Simulation summary

Calculations on Hg4ZnTe5 (space group R3m, #160) with r²SCAN+rVV10 yield a cell volume per atom of 33.4 Å³/atom.
Calculations on RhCuAl2 (space group P4/mmm, #123) with DFT (LDA) yield a cell volume per atom of 12.8 Å³/atom.
With DFT (r2SCAN), we obtain for K3CeNp2O9 (space group Cm, #8) a cell volume per atom of 15.9 Å³/atom.
Calculations on SmTiO3Cl (space group C2/m, #12) with DFT (r2SCAN) yield a cell volume per atom of 15.5 Å³/atom. Experimentally, it has a volume of 15.44 Å³/atom (diffraction).
Calculations on HfZrSi2O8 (space group I-4) with DFT-PBEsol yield a cell volume per atom of 9.7 Å³/atom.
Calculations on HfTiMnCo (space group F-43m, #216) with DFT (r2SCAN) yield a cell volume per atom of 14.3 Å³/atom.
Calculations on W4CoNiB4 (space group Pmmm, #47) with DFT (r2SCAN) yield a cell volume per atom of 10.2 Å³/atom.
Calculations on La9Co2NiBi3 (space group P-3m1, #164) with PET-MAD-S 1.6 (machine-learned potential) yield a cell volume per atom of 30.3 Å³/atom.
Calculations on ScGa11Si36C36N12 (space group Cm, #8) with DFT (r2SCAN) yield a cell volume per atom of 10.6 Å³/atom.
Calculations on B2 VRu (space group Pm-3m) with HSEsol yield a cell volume per atom of 12.8 Å³/atom. When it is measured, the volume is 13.37 Å³/atom (diffraction).
Calculations on Ti3MoSi4 (space group Pm, #6) (-3% (001) biaxial strain) with DFT (r2SCAN) yield a cell volume per atom of 14.1 Å³/atom.
With r²SCAN+rVV10, we obtain for Co2Al2S5 (space group R3m, #160) a cell volume per atom of 17.5 Å³/atom.
With DFT (r2SCAN), we obtain for Sr2Ir (space group Fm-3m, #225) a cell volume per atom of 31.3 Å³/atom.
With PET-OMat-S (machine-learned potential), we obtain for MoCo4Al5 (space group P4/mmm) (-1.2% biaxial strain in the (001) plane) a cell volume per atom of 12.2 Å³/atom.
With r²SCAN+rVV10, we obtain for NaLa5Se8 (space group I-4, #82) a cell volume per atom of 26.5 Å³/atom.
With DFT (r2SCAN), we obtain for WAl5 (space group R32) (+2.4% uniaxial strain along [1-100]) a cell volume per atom of 15.3 Å³/atom.